First-principles data

When Cu1 K1 S3 Th1 (No. 63) is calculated with HSE06, the computed minimum direct band gap is 2.98 eV. In experiments on it, the optical gap is 2.95 eV (at an unstated temperature, by optical spectroscopy). We ran HSE06 on Cl4 Cs2 Se1 Zr1 (No. 63) and found that its computed minimum direct band gap is 2.13 eV.